compound & symmetry & case & observed & method & remark & ΔH_f [eV per atom] \\
\hline
CaMgO2 & R-3m & - & - & r2SCAN+rVV10 & - & -3.06 \\
PbxLa1−xTe (x = 0.733) & #225 & random substitutional alloy & - & r2SCAN+rVV10 & The cell didn't keep the structure that is given, since its atoms moved up to 1.1 Å from their sites, so its values are those of a distorted form & -0.81 \\
Sr2NH & Fd-3m & - & - & PBEsol & - & -0.70 \\
LiSmEuS3 & #12 & - & - & r2SCAN & - & -2.21 \\
Ti2Ni2Rh & #127 & - & - & r2SCAN & - & -0.50 \\
Sn2CdS3 & #65 & ordered, space group Cmmm & - & HSE06 & doubtful: it includes the strain energy of another functional's geometry & -0.42 \\
CSe2 & #205 & - & - & rVV10 & - & 0.67 \\
Zr2Pd9Ga & #123 & - & - & r2SCAN & - & -0.74 \\
Mn2Sc2Se5 & #8 & - & - & r2SCAN+rVV10 & - & -1.49 \\
BaCu3Rh4O12 & #204 & - & - & r2SCAN & - & -1.09 \\
RbCdPuS3 & #11 & - & - & r2SCAN+rVV10 & - & -1.50 \\
HfRu2Te6 & Pnnm & - & - & r2SCAN+rVV10 & - & -0.36 \\
NiO2 & P42/mnm & - & - & r2SCAN & - & -0.76 \\
Rb2BaPu2O7 & I4/mmm & - & - & r2SCAN & - & -2.83 \\
Sc3NiSi3 & #12 & - & - & r2SCAN+rVV10 & - & -0.91 \\
Fe2O3 & #33 & - & formation enthalpy -797.9 kJ/mol (acid solution calorimetry) & r2SCAN+U & - & -1.67 \\